HfNbCr<sub>4</sub> in No. 216 by r2SCAN meta-GGA → shear modulus 80.8 GPa, Young's modulus 216 GPa, Poisson ratio 0.34, density 9.36 g/cm³, hydrostatic bulk modulus 223 GPa, universal anisotropy index 0.06
La<sub>2</sub>ScGa<sub>2</sub> in No. 12 by r2SCAN meta-GGA → shear modulus 25.7 GPa, Young's modulus 65.8 GPa, Poisson ratio 0.28, density 5.60 g/cm³, hydrostatic bulk modulus 48.1 GPa, universal anisotropy index 1.6
NaCl-type TmBi by r2SCAN+rVV10 → shear modulus 40.7 GPa, Young's modulus 101 GPa, Poisson ratio 0.24, density 10.6 g/cm³, hydrostatic bulk modulus 63.7 GPa, universal anisotropy index 1.0
ordered BeSe<sub>0.5</sub>S<sub>0.5</sub> in No. 115 by r2SCAN meta-GGA → shear modulus 63 GPa, Young's modulus 153 GPa
LaPdBi in F-43m by r2SCAN meta-GGA → shear modulus 35 GPa, Young's modulus 90 GPa; vs expt.: Young's modulus = 83 GPa (half-Heusler, polycrystal, spark plasma sintered, PEM)
Ba<sub>3</sub>TiN<sub>3</sub> in No. 176 by r2SCAN meta-GGA → shear modulus 16 GPa, Young's modulus 42 GPa
La<sub>2</sub>Ni<sub>4</sub>CuP<sub>3</sub> in No. 115 by r2SCAN meta-GGA → shear modulus 63.1 GPa, Young's modulus 164 GPa, Poisson ratio 0.30, density 7.23 g/cm³, hydrostatic bulk modulus 140 GPa, universal anisotropy index 0.36
Zr<sub>3</sub>AuAl<sub>3</sub>Ge<sub>2</sub> in No. 189 by r2SCAN meta-GGA → shear modulus 44.0 GPa, Young's modulus 119 GPa, Poisson ratio 0.35, density 7.20 g/cm³, hydrostatic bulk modulus 130 GPa, universal anisotropy index 1.7
ordered BaMgGe<sub>0.5</sub>Si<sub>0.5</sub> in No. 99 by r2SCAN meta-GGA → shear modulus 25.2 GPa, Young's modulus 61.3 GPa, Poisson ratio 0.21, density 4.11 g/cm³, hydrostatic bulk modulus 35.5 GPa, universal anisotropy index 0.55
YWN<sub>3</sub> in No. 40 by r2SCAN meta-GGA → shear modulus 67.2 GPa, Young's modulus 173 GPa, Poisson ratio 0.28, density 7.07 g/cm³, hydrostatic bulk modulus 127 GPa, universal anisotropy index 0.87
Ag<sub>3</sub>Cu<sub>3</sub>P<sub>2</sub>S<sub>8</sub> in No. 1 by r2SCAN meta-GGA → shear modulus 22.7 GPa, Young's modulus 61.5 GPa, Poisson ratio 0.36, density 4.50 g/cm³, hydrostatic bulk modulus 71.0 GPa, universal anisotropy index 0.30
MnTiO<sub>4</sub> in No. 65 by r2SCAN+U → shear modulus 124 GPa, Young's modulus 318 GPa
γ-Ca<sub>2</sub>GeO<sub>4</sub> by r2SCAN meta-GGA → shear modulus 47.9 GPa, Young's modulus 123 GPa, Poisson ratio 0.28, density 3.56 g/cm³, hydrostatic bulk modulus 91.6 GPa, universal anisotropy index 0.19; vs expt.: density = 3.53 g/cm³ (γ, olivine type)
MgSn(SO<sub>4</sub>)<sub>2</sub> in No. 12 by r2SCAN meta-GGA → shear modulus 33.1 GPa, Young's modulus 83.9 GPa, Poisson ratio 0.27, density 3.55 g/cm³, hydrostatic bulk modulus 54.2 GPa, universal anisotropy index 0.82
Y<sub>10</sub>FeCd<sub>3</sub> in No. 194 by r2SCAN meta-GGA → shear modulus 26.1 GPa, Young's modulus 66.7 GPa, Poisson ratio 0.28, density 5.39 g/cm³, hydrostatic bulk modulus 50.2 GPa, universal anisotropy index 0.04
LaY<sub>2</sub>Ag in No. 123 by r2SCAN meta-GGA → shear modulus 24.1 GPa, Young's modulus 61.0 GPa, Poisson ratio 0.27, density 5.96 g/cm³, hydrostatic bulk modulus 43.5 GPa, universal anisotropy index 1.0
Mg2Si in P-62m by r2SCAN meta-GGA → shear modulus 37.7 GPa, Young's modulus 93.8 GPa, Poisson ratio 0.25, density 2.18 g/cm³, hydrostatic bulk modulus 61.3 GPa, universal anisotropy index 0.16; vs expt.: Mg2Si (Fm-3m): shear modulus = 47.6 GPa (single crystal, isotropic average of measured single-crystal elastic constants), Poisson's ratio = 0.18, density = 2 g/cm³ (293 K, approximate value), bulk modulus = 55 GPa; Mg2Si (antifluorite, Fm-3m): Young's modulus = 120 GPa
SrAl4O7 in C2/c by r2SCAN meta-GGA → shear modulus 52.8 GPa, Young's modulus 137 GPa, Poisson ratio 0.30, density 3.25 g/cm³, hydrostatic bulk modulus 113 GPa, universal anisotropy index 0.46; vs expt.: SrAl4O7 (β, orthorhombic, Cmme): density = 4.84 g/cm³ (single crystal, X-ray density, phase prepared at high pressure)
Ga<sub>8</sub>Al<sub>7</sub>Ge<sub>2</sub>SiAs<sub>14</sub> in No. 8 by r2SCAN meta-GGA → shear modulus 39 GPa, Young's modulus 99 GPa
Pt2SnSi in P21/m by DFT (PBEsol) → shear modulus 40 GPa, Young's modulus 111 GPa
Pd5CuAl6 in Cmmm by r2SCAN meta-GGA → shear modulus 59.9 GPa, Young's modulus 160 GPa, Poisson ratio 0.34, density 7.48 g/cm³, hydrostatic bulk modulus 165 GPa, universal anisotropy index 1.8
K<sub>2</sub>PbF<sub>6</sub> in No. 164 by r2SCAN meta-GGA → shear modulus 14.9 GPa, Young's modulus 38.5 GPa, Poisson ratio 0.29, density 4.63 g/cm³, hydrostatic bulk modulus 30.1 GPa, universal anisotropy index 0.13
Mn3S4 in P-1 by r2SCAN meta-GGA → shear modulus 32.1 GPa, Young's modulus 81.0 GPa, Poisson ratio 0.26, density 3.80 g/cm³, hydrostatic bulk modulus 53.3 GPa, universal anisotropy index 0.52
RbErZnSe3 in Cmcm by r2SCAN meta-GGA → shear modulus 16 GPa, Young's modulus 40 GPa
Ti3CrAl2 in Cmmm by r2SCAN meta-GGA → shear modulus 67.1 GPa, Young's modulus 173 GPa, Poisson ratio 0.29, density 4.54 g/cm³, hydrostatic bulk modulus 139 GPa, universal anisotropy index 1.3
CrNi<sub>12</sub>Si<sub>3</sub> in No. 123 by r2SCAN meta-GGA → shear modulus 109 GPa, Young's modulus 283 GPa, Poisson ratio 0.29, density 8.29 g/cm³, hydrostatic bulk modulus 229 GPa, universal anisotropy index 0.66
WPd<sub>3</sub>Cu<sub>2</sub> in No. 123 by r2SCAN meta-GGA → shear modulus 78.3 GPa, Young's modulus 208 GPa, Poisson ratio 0.33, density 12.6 g/cm³, hydrostatic bulk modulus 200 GPa, universal anisotropy index 1.3
La2MgRh4Si3 in P-4m2 by r2SCAN meta-GGA → shear modulus 36.4 GPa, Young's modulus 100 GPa, Poisson ratio 0.38, density 7.35 g/cm³, hydrostatic bulk modulus 136 GPa, universal anisotropy index 1.3
Ba<sub>2</sub>As<sub>6</sub>O<sub>11</sub> in No. 1 by r2SCAN meta-GGA → shear modulus 18.1 GPa, Young's modulus 45.5 GPa, Poisson ratio 0.26, density 4.65 g/cm³, hydrostatic bulk modulus 26.2 GPa, universal anisotropy index 1.6
C12H9Br2NO2S in P-1 by r2SCAN+rVV10 → shear modulus 5.6 GPa, Young's modulus 14.4 GPa, Poisson ratio 0.28, density 2.08 g/cm³, hydrostatic bulk modulus 10.7 GPa, universal anisotropy index 2.9
ordered Hg<sub>0.25</sub>Cd<sub>0.75</sub>S in No. 215 by r2SCAN+rVV10 → shear modulus 15.3 GPa, Young's modulus 42.4 GPa, Poisson ratio 0.39, density 5.49 g/cm³, hydrostatic bulk modulus 62.7 GPa, universal anisotropy index 1.5
Ti3Mo4PtB8 in Pmmm by r2SCAN meta-GGA → shear modulus 181 GPa, Young's modulus 448 GPa